First-principles data

[r2SCAN] NiGa2Al6 (Immm, #71) (remark: metallic, and in good metals electrons carry most of the heat): B/G = 2.28, longitudinal sound velocity = 5.98 km s⁻¹, shear wave velocity = 3.14 km s⁻¹, average elastic wave velocity vm = 3.52 km s⁻¹, characteristic Debye temperature Θ = 406 K, lower limit of lattice thermal conductivity = 1.0 W/(m K)
[r2SCAN+rVV10] Gd3SiI3 (I4132, #214) (remark: metallic, and in good metals electrons carry most of the heat): B/G = 1.49, longitudinal sound velocity = 3.26 km s⁻¹, shear wave velocity = 1.94 km s⁻¹, average elastic wave velocity vm = 2.15 km s⁻¹, characteristic Debye temperature Θ = 202 K, lower limit of lattice thermal conductivity = 0.40 W/(m K)
[r2SCAN] Ca2GaNbO6 (C2/m, #12): B/G = 2.01, longitudinal sound velocity = 7.91 km s⁻¹, shear wave velocity = 4.32 km s⁻¹, average elastic wave velocity vm = 4.82 km s⁻¹, characteristic Debye temperature Θ = 635 K, lower limit of lattice thermal conductivity = 1.8 W/(m K)
[r2SCAN] FeCo4Zn (Cmmm) (remark: metallic, and in good metals electrons carry most of the heat): B/G = 2.09, longitudinal sound velocity = 5.80 km s⁻¹, shear wave velocity = 3.13 km s⁻¹, average elastic wave velocity vm = 3.50 km s⁻¹, characteristic Debye temperature Θ = 463 K, lower limit of lattice thermal conductivity = 1.3 W/(m K)
[r2SCAN+U] CuNiCoF6 (C2/c): B/G = 2.85, longitudinal sound velocity = 5.41 km s⁻¹, shear wave velocity = 2.65 km s⁻¹, average elastic wave velocity vm = 2.97 km s⁻¹, characteristic Debye temperature Θ = 395 K, lower limit of lattice thermal conductivity = 1.2 W/(m K)
[r2SCAN+U] NiIrO4 (P2/c): B/G = 1.88, longitudinal sound velocity = 5.87 km s⁻¹, shear wave velocity = 3.28 km s⁻¹, average elastic wave velocity vm = 3.65 km s⁻¹, characteristic Debye temperature Θ = 499 K, lower limit of lattice thermal conductivity = 1.5 W/(m K)
[r2SCAN] BiCuO3 (P21/c): B/G = 1.44, longitudinal sound velocity = 3.40 km s⁻¹, shear wave velocity = 2.04 km s⁻¹, average elastic wave velocity vm = 2.26 km s⁻¹, characteristic Debye temperature Θ = 282 K, lower limit of lattice thermal conductivity = 0.73 W/(m K)
[r2SCAN] Ba7PdAg4 (Cm, #8) (remark: metallic, and in good metals electrons carry most of the heat): B/G = 2.52, longitudinal sound velocity = 2.39 km s⁻¹, shear wave velocity = 1.22 km s⁻¹, average elastic wave velocity vm = 1.36 km s⁻¹, characteristic Debye temperature Θ = 116 K, lower limit of lattice thermal conductivity = 0.22 W/(m K)
[r2SCAN] Mg3Rh4Si (R-3m, #166) (remark: metallic, and in good metals electrons carry most of the heat): B/G = 1.84, longitudinal sound velocity = 5.96 km s⁻¹, shear wave velocity = 3.34 km s⁻¹, average elastic wave velocity vm = 3.72 km s⁻¹, characteristic Debye temperature Θ = 460 K, lower limit of lattice thermal conductivity = 1.2 W/(m K)
[r2SCAN] Mg4AgSn (C2/c, #15) (remark: metallic, and in good metals electrons carry most of the heat): B/G = 2.53, longitudinal sound velocity = 4.11 km s⁻¹, shear wave velocity = 2.09 km s⁻¹, average elastic wave velocity vm = 2.34 km s⁻¹, characteristic Debye temperature Θ = 249 K, lower limit of lattice thermal conductivity = 0.59 W/(m K)
[r2SCAN] Sc6Si2AsSe3 (C2/m, #12) (remark: metallic, and in good metals electrons carry most of the heat): B/G = 1.50, longitudinal sound velocity = 6.07 km s⁻¹, shear wave velocity = 3.61 km s⁻¹, average elastic wave velocity vm = 3.99 km s⁻¹, characteristic Debye temperature Θ = 434 K, lower limit of lattice thermal conductivity = 0.98 W/(m K)
[r2SCAN] Mg2HfZn9 (R-3m, #166) (remark: metallic, and in good metals electrons carry most of the heat): B/G = 2.13, longitudinal sound velocity = 4.58 km s⁻¹, shear wave velocity = 2.46 km s⁻¹, average elastic wave velocity vm = 2.75 km s⁻¹, characteristic Debye temperature Θ = 328 K, lower limit of lattice thermal conductivity = 0.85 W/(m K)
[r2SCAN] Mg5Rh6In (Immm) (remark: metallic, and in good metals electrons carry most of the heat): B/G = 1.95, longitudinal sound velocity = 5.39 km s⁻¹, shear wave velocity = 2.98 km s⁻¹, average elastic wave velocity vm = 3.32 km s⁻¹, characteristic Debye temperature Θ = 400 K, lower limit of lattice thermal conductivity = 1.0 W/(m K)
[r2SCAN] uranyl iodate (P21/c, #14): B/G = 1.33, longitudinal sound velocity = 3.07 km s⁻¹, shear wave velocity = 1.88 km s⁻¹, average elastic wave velocity vm = 2.08 km s⁻¹, characteristic Debye temperature Θ = 244 K, lower limit of lattice thermal conductivity = 0.59 W/(m K)
[r2SCAN+U] ScZrV2O6 (P1, #1): B/G = 2.35, longitudinal sound velocity = 7.71 km s⁻¹, shear wave velocity = 4.02 km s⁻¹, average elastic wave velocity vm = 4.50 km s⁻¹, characteristic Debye temperature Θ = 596 K, lower limit of lattice thermal conductivity = 1.7 W/(m K)
[r2SCAN] KNa2NiO2 (I4/mmm, #139): B/G = 4.05, longitudinal sound velocity = 4.47 km s⁻¹, shear wave velocity = 1.93 km s⁻¹, average elastic wave velocity vm = 2.18 km s⁻¹, characteristic Debye temperature Θ = 256 K, lower limit of lattice thermal conductivity = 0.72 W/(m K)
[r2SCAN] Ba3LaB24 (P4/mmm, #123) (remark: metallic, and in good metals electrons carry most of the heat): B/G = 1.12, longitudinal sound velocity = 8.84 km s⁻¹, shear wave velocity = 5.64 km s⁻¹, average elastic wave velocity vm = 6.20 km s⁻¹, characteristic Debye temperature Θ = 834 K, lower limit of lattice thermal conductivity = 2.3 W/(m K)
[r2SCAN] Li4Ca3Si2N6 (C2/m): B/G = 1.37, longitudinal sound velocity = 8.57 km s⁻¹, shear wave velocity = 5.21 km s⁻¹, average elastic wave velocity vm = 5.76 km s⁻¹, characteristic Debye temperature Θ = 769 K, lower limit of lattice thermal conductivity = 2.1 W/(m K)
[r2SCAN+rVV10] Ba2IrSbN (P4/mmm) (remark: metallic, and in good metals electrons carry most of the heat): B/G = 1.88, longitudinal sound velocity = 3.96 km s⁻¹, shear wave velocity = 2.21 km s⁻¹, average elastic wave velocity vm = 2.46 km s⁻¹, characteristic Debye temperature Θ = 243 K, lower limit of lattice thermal conductivity = 0.51 W/(m K)
[r2SCAN+rVV10] 1T-tin diselenide (P-3m1, #164): B/G = 1.64, longitudinal sound velocity = 3.20 km s⁻¹, shear wave velocity = 1.86 km s⁻¹, average elastic wave velocity vm = 2.06 km s⁻¹, characteristic Debye temperature Θ = 206 K, lower limit of lattice thermal conductivity = 0.43 W/(m K); vs observed: Debye temperature 180 K (1T, CdI2-type, powder, calorimetric, low-temperature heat capacity)
[r2SCAN+rVV10] C4H4BrKN2O3 (P21/c, #14): B/G = 2.53, longitudinal sound velocity = 3.75 km s⁻¹, shear wave velocity = 1.91 km s⁻¹, average elastic wave velocity vm = 2.14 km s⁻¹, characteristic Debye temperature Θ = 275 K, lower limit of lattice thermal conductivity = 0.79 W/(m K)
[r2SCAN+rVV10] CdSbI (P21/m): B/G = 1.48, longitudinal sound velocity = 2.22 km s⁻¹, shear wave velocity = 1.33 km s⁻¹, average elastic wave velocity vm = 1.47 km s⁻¹, characteristic Debye temperature Θ = 130 K, lower limit of lattice thermal conductivity = 0.24 W/(m K)
[r2SCAN] K2MgMo2O8·2H2O (P-1): B/G = 1.94, longitudinal sound velocity = 4.56 km s⁻¹, shear wave velocity = 2.52 km s⁻¹, average elastic wave velocity vm = 2.81 km s⁻¹, characteristic Debye temperature Θ = 354 K, lower limit of lattice thermal conductivity = 0.96 W/(m K)
[r2SCAN+rVV10] Sn3(P2O7)2 (P-1, #2): B/G = 1.51, longitudinal sound velocity = 4.90 km s⁻¹, shear wave velocity = 2.90 km s⁻¹, average elastic wave velocity vm = 3.22 km s⁻¹, characteristic Debye temperature Θ = 387 K, lower limit of lattice thermal conductivity = 0.97 W/(m K)
[r2SCAN] Ca4Ag3Au (Pmm2, #25) (remark: metallic, and in good metals electrons carry most of the heat): B/G = 2.53, longitudinal sound velocity = 3.45 km s⁻¹, shear wave velocity = 1.75 km s⁻¹, average elastic wave velocity vm = 1.97 km s⁻¹, characteristic Debye temperature Θ = 197 K, lower limit of lattice thermal conductivity = 0.44 W/(m K)
[r2SCAN+rVV10] vacancy-ordered double perovskite cesium titanium iodide: B/G = 1.88, longitudinal sound velocity = 2.25 km s⁻¹, shear wave velocity = 1.25 km s⁻¹, average elastic wave velocity vm = 1.40 km s⁻¹, characteristic Debye temperature Θ = 120 K, lower limit of lattice thermal conductivity = 0.22 W/(m K)
[r2SCAN+rVV10] germanium diphosphide (Pbam, #55): B/G = 1.34, longitudinal sound velocity = 3.97 km s⁻¹, shear wave velocity = 2.42 km s⁻¹, average elastic wave velocity vm = 2.68 km s⁻¹, characteristic Debye temperature Θ = 288 K, lower limit of lattice thermal conductivity = 0.64 W/(m K)
[r2SCAN+rVV10] Y2BrCl2 (C2/m, #12): B/G = 1.68, longitudinal sound velocity = 4.01 km s⁻¹, shear wave velocity = 2.31 km s⁻¹, average elastic wave velocity vm = 2.57 km s⁻¹, characteristic Debye temperature Θ = 256 K, lower limit of lattice thermal conductivity = 0.54 W/(m K)
[r2SCAN] GdV2Al20 (Fd-3m, #227) (remark: metallic, and in good metals electrons carry most of the heat): B/G = 1.54, longitudinal sound velocity = 7.29 km s⁻¹, shear wave velocity = 4.30 km s⁻¹, average elastic wave velocity vm = 4.76 km s⁻¹, characteristic Debye temperature Θ = 560 K, lower limit of lattice thermal conductivity = 1.4 W/(m K)
[r2SCAN] BaCa6O(PO4)4 (R-3m, #166): B/G = 1.95, longitudinal sound velocity = 6.89 km s⁻¹, shear wave velocity = 3.80 km s⁻¹, average elastic wave velocity vm = 4.24 km s⁻¹, characteristic Debye temperature Θ = 536 K, lower limit of lattice thermal conductivity = 1.5 W/(m K)
[r2SCAN+rVV10] C5H4MnN2O5 (P21): B/G = 2.84, longitudinal sound velocity = 4.27 km s⁻¹, shear wave velocity = 2.09 km s⁻¹, average elastic wave velocity vm = 2.35 km s⁻¹, characteristic Debye temperature Θ = 323 K, lower limit of lattice thermal conductivity = 1.0 W/(m K)
[r2SCAN+rVV10] Y6ZnTe3Se2 (C2/m, #12) (remark: metallic, and in good metals electrons carry most of the heat): B/G = 1.67, longitudinal sound velocity = 4.53 km s⁻¹, shear wave velocity = 2.62 km s⁻¹, average elastic wave velocity vm = 2.90 km s⁻¹, characteristic Debye temperature Θ = 289 K, lower limit of lattice thermal conductivity = 0.61 W/(m K)